tetragonal Au2Sn in I4/mmm, No. 139, (101) face, 13.6 Å film by SOGGA -> density of states within about 0.2 eV of the Fermi energy 0.317 states/eV per atom
orthorhombic TaMnAl in Imma, No. 74, (121) face by r2SCAN meta-GGA -> work function φ 4.31 eV
melt-quenched amorphous (Al2O3)0.6(HfO2)0.4 by r2SCAN+rVV10 (remark: a learned potential made the glass) -> average BEC of Al 2.86 e, average BEC of Hf 4.61 e, average BEC of O -2.02 e
orthorhombic platinum tetrafluoride in Fdd2, No. 43 by r2SCAN meta-GGA -> mean vibrational wavenumber of the Pt sublattice 189 1/cm, mean vibrational wavenumber of the F sublattice 350 1/cm
monoclinic Cs2TiBr4F2 in C2/m, No. 12 by r2SCAN+rVV10 -> atomic volume 29.2 Å³ per atom
orthorhombic Li2Nd2Si3 in Cmcm, No. 63 by r2SCAN meta-GGA -> unscreened Drude plasma energy 1.91 eV, lowest of the three principal unscreened plasma energies 1.48 eV, lowest volume plasmon energy E_p 14.43 eV, solar absorptance α_s (opaque) 52 %, fraction of daylight transmitted by a 10-nm-thick film 24 %, spectral extent of optical hyperbolicity 0.00 eV
monoclinic MnZr4Te8 in C2/m, No. 12 by HSE06 hybrid DFT -> computed bandgap 0.00 eV
monoclinic KFeCr2O7(O2) in P21/m, No. 11 by r2SCAN+SOC -> spin magnetization 0.30 T
monoclinic NaAg5As2S8 in Pm, No. 6 by r2SCAN meta-GGA -> computed bandgap 1.01 eV
P63/mmc Ti(10-10) on Pnma BiCuS2(001) by r2SCAN+rVV10 with HSE06 band edges (remark: this method failed a lab check: a barrier's change between two metals on one substrate) -> p-SBH 0.87 eV
Tl2Se3 in C2/c, electrons by r2SCAN+SOC (remark: The undoped crystal's own electrons and holes change the coefficient by 10 μV/K or more up to 10¹⁸ per cm³ at 900 K, and the second set's often at heavier doping and lower temperature too. Those values hang on the gap, and on giving electrons and holes the same relaxation time. r2SCAN usually makes a gap too narrow. HSE06 gives these bands a gap of 0.97 eV) -> S (600 K, doping 1e+18 cm⁻³) -524 μV K⁻¹, S (600 K, doping 1e+19 cm⁻³) -333 μV K⁻¹, S (600 K, doping 1e+20 cm⁻³) -175 μV K⁻¹, S (600 K, doping 1e+21 cm⁻³) -74 μV K⁻¹
hexagonal Mn3Ge in P63/mmc, No. 194, +2.4% uniaxial strain along [1-100] by DFT (PBEsol) -> density of states within about 0.2 eV of the Fermi energy 1.230 states/eV per atom, spin polarisation near the Fermi level 45.44 %, maximum local spin moment 1.454 μB, ΔE vs. the undeformed cell 4.481 meV atom⁻¹, uniaxial stress (+ tensile, − compressive) 5.259 GPa; vs experimental value: Mn3Ge (P63/mmc): ordered moment = 2.5 μB (for Mn, roughly, at 100 K, by neutron diffraction, on a powder)
C16H10Cl2N2O4 in P21/c by r2SCAN+rVV10 -> convex hull distance ΔE_hull 314 meV atom⁻¹, atomisation energy per atom 5.22 eV/atom, crystallographic density D_x 1.73 g/cm^3
trigonal Ag4ZnIn7 in P-3m1, No. 164 by r2SCAN meta-GGA -> atomic volume 21.6 Å³ per atom
orthorhombic Rh3PtSi2 in Pmc21, No. 26 by r2SCAN meta-GGA -> average interband contribution to Im(ε) in the 800–2500 nm range 43
tetragonal Na4UO5 in I4/m, No. 87 by r2SCAN meta-GGA -> elastic stiffness C16 -5.7 GPa
monoclinic Sr2CaPbSe4 in P2/m, No. 10 by r2SCAN+rVV10 -> convex hull distance ΔE_hull 21 meV atom⁻¹, atomisation energy per atom 4.43 eV/atom, crystallographic density D_x 5.28 g/cm^3, heat of formation with spin-orbit effects included -1.896 eV/atom
Sn(100) on SrO-ended SrTiO3(001) (cubic perovskite structure) by r2SCAN+rVV10 -> separation between the metal and substrate slabs 2.80 Å
orthorhombic thallium tetrathiophosphate in Pnma, No. 62, (001) face, terminated by Tl over S, 2 S (out of PS2), P (out of PS2) and 2 Tl by r2SCAN+rVV10 -> surface relaxation Δz of the outer Tl atoms (relative to the slab center, outward positive) -0.11 Å
C2/c CaAl4O7(100) on P212121 BaGeO3(001) by r2SCAN+rVV10 with HSE06 band edges -> band offset VBM(CaAl4O7) − VBM(BaGeO3) 0.04 eV, band offset CBM(CaAl4O7) − CBM(BaGeO3) 0.41 eV
cubic Y2O3 in Ia-3, interstitial Pt by r2SCAN with HSE06 band edges (remark: further charges may be stable) -> charge-state transition level (2-/3-) referenced to the VBM 5.62 eV, charge-state transition level (2-/3-) under the CBM 0.03 eV
CuRhAsO6 in P-31c by r2SCAN meta-GGA -> crystallographic density D_x 6.23 g/cm^3
orthorhombic PtSiS in Pbca, No. 61 by r2SCAN meta-GGA -> conduction-band effective mass 0.28 m0
trigonal Ti9O2N4 in P-3c1, No. 165, (11-23) face, terminated by a half-occupied layer of O2N4 over 9 Ti by r2SCAN meta-GGA -> work function φ 3.89 eV
trigonal RbNaPtCl6 in P312, No. 149 by r2SCAN+rVV10 shifted to the HSE06 gap -> direct-transition absorption onset at α = 1 × 10⁴ cm⁻¹ 3.71 eV, computed absorption edge offset above E_g 0.10 eV, direct-transition absorption onset at α = 10 × 10⁴ cm⁻¹ 4.14 eV, absorption coefficient at 589 nm from direct transitions 0.00 per μm, ideal solar conversion efficiency of a 0.5 micron thick PV cell without phonon-assisted absorption 0.5 %
monoclinic CsCeF5 in P21/c, No. 14, (001) face, terminated by CsF over Cs by r2SCAN meta-GGA -> filled surface-state level above E_v 0.11 eV, directionally averaged tensile surface stress 0.3 N/m
trigonal LaYAu2Ge2 in P3m1, No. 156 by r2SCAN meta-GGA -> electric field gradient V_zz at La -0.47 ×10²¹ V/m², electric field gradient asymmetry η at the lanthanum nucleus 0.00, magnitude of C_Q(La) 2.37 MHz, maximum lanthanum nuclear quadrupole resonance (NQR) frequency 0.507 MHz, electric field gradient V_zz at Y 0.48 ×10²¹ V/m², electric field gradient asymmetry η at the yttrium nucleus 0.00
tetragonal potassium silicide in I41/acd, No. 142 by HSE06 hybrid DFT -> electronic dielectric constant 6.09, real part of the refractive index 2.47, birefringence magnitude 0.018, normal-incidence reflectivity from ε_∞ 0.179, electronic part of the polarisability (α_el) 9.05 Å³ per formula unit
triclinic Ba3AlN3 in P-1, No. 2 by HSE06 hybrid DFT -> formation energy per atom -0.69 eV/atom
hexagonal cesium hydride in P63/mmc, No. 194 by r2SCAN+D4 -> atomic volume 30.4 Å³ per atom; vs experimental value: CsH (Fm-3m): volume = 32.40 Å³/atom (diffraction)
rhombohedral potassium bisulfide in R3m, No. 160 by HSE06 hybrid DFT -> computed largest energy gap near the Fermi level 4.505 eV, computed ε(lowest unoccupied) − ε(highest occupied) 4.505 eV
Ca (111) (Fm-3m) on top of AuZn (111) (Pm-3m), coincidence cell 3 by r2SCAN+rVV10 -> ideal work of separation 2.62 J m⁻², minimum atom–atom distance between film and substrate 2.84 Å, work function of Ca minus that of AuZn -1.48 eV